Simulation summary

cubic MnN [F-43m]; r2SCAN; incompressibility: 157 GPa; vs measured: MnN (I4/mmm): bulk modulus = 173 GPa (powder, X-ray diffraction in a diamond anvil cell)
hexagonal SnGaV4C2 [P-6m2]; r2SCAN; incompressibility: 165 GPa